First-principles data

rock-salt lanthanum monosulfide by DFT (PBEsol) → 300 K electron mean free path 8.058 nm
SnPbTe2 (space group P4/mmm, #123) by DFT (PBE) → mean atomic volume 34.1 Å^3/atom
Rb3TlO3 (space group C2/m) by DFT (PBE) → ΔH_f -1.05 eV/atom
W3O4Cl8 (space group P2) by r2SCAN+rVV10 → ΔH_f -1.56 eV/atom
GaAlN2 (space group P4/mmm, #123), lattice fixed to that of ScAlN2 by DFT (PBEsol) → theoretical band gap E_g 0.34 eV
Al5P3As2 (space group R3m, #160) by HSE06 hybrid DFT → theoretical lowest direct band-gap energy E_dir 3.127 eV
CuHfTiSb3 (space group Pmm2, #25), neutral Cu self-interstitial, 24-atom supercell by DFT-LDA → density of states N(E) averaged over approximately E_F ± 0.4 eV 0.591 states/eV per atom
ceria (CeO2) (space group Fm-3m), -1% uniaxial strain along [111] by DFT (PBEsol) (remark: without LO-TO splitting) → highest-frequency Γ mode without LO–TO splitting 437 cm⁻¹; vs measured: unstrained CeO2 (cubic fluorite, Fm-3m): highest zone-centre phonon 464 cm⁻¹ (ceramic, 300 K, Raman scattering)
CaZnC3 (space group P6/mmm, #191), wavelength: 532, thickness: 10 by DFT (PBEsol) → CIE 1976 a,b chroma 2, solar absorption efficiency of a flat surface 37 %, visible light transmittance of a film 10 nm thick 48 %, hyperbolic window width ΔE 0.78 eV, absolute reflectance anisotropy between polarizations at 532 nm 39 points
LiF (lithium fluoride) (space group P63/mmc, #194) by r2SCAN meta-GGA → mean atomic volume 8.0 Å^3/atom; vs measured: LiF (Fm-3m): volume 8.17 Å³/atom (diffraction)
Cd2GeSe4 (space group I-4) by r2SCAN+rVV10 (remark: without LO-TO splitting) → highest-frequency Γ mode without LO–TO splitting 284 cm⁻¹
La3Mg2Ag3Cd (space group Amm2) by r2SCAN with the coupling to phonons → electronic heat capacity coefficient γ_el (r2SCAN functional) 38.03 mJ/(mol K²)
InBP2 (space group P-4m2, #115) by PET-OMAD-S (machine-learned potential) → second-order elastic constant C44 76.26 GPa, ν (Hill average) 0.268, calculated Vickers hardness (empirical relation) 8.329 GPa, longitudinal acoustic velocity (polycrystalline average) 6.258 km s⁻¹, isotropic aggregate V_S 3.524 km s⁻¹, Debye temperature from elastic constants 449.3 K
CuS2 (space group Pa-3) by DFT (PBEsol) → cell length a 5.710 Å, density 4.556 g/cc, mean nearest-neighbour distance 2.154 Å; vs measured: a = 5.79 Å (cubic, synthesised at high pressure), density 4.24 g/cm³ (pyrite type)
gray antimony (Sb), -2.25% biaxial strain in (10-10), no Poisson relaxation by DFT (PBEsol) (remark: doubtful) → e-ph coupling constant 0.245, 300 K electron mean free path 23.08 nm
SrNi2As2 (space group I4/mmm, #139) by r2SCAN meta-GGA → ΔH_f -0.73 eV/atom